Computed values

crystal, symmetry, system, theory, result, observed
NiGa2S4, P-3m1, "sheet, 1 layer", rev-vdW-DF2, energy of cleavage 0.27 J/m^2, -
VW, #129, -, DFT-r2SCAN, ρ(300 K) for 8 nm × 8 nm wire from r2SCAN 18.2 μΩ·cm, -
AlCu, P4/mmm, -, DFT-PBEsol, volume 13.0 Å³ per atom, AlCu (C2/m): volume 14.03 Å³/atom (diffraction)
InAl2P3, #119, -, SCAN, CBM effective mass 0.33 m₀, -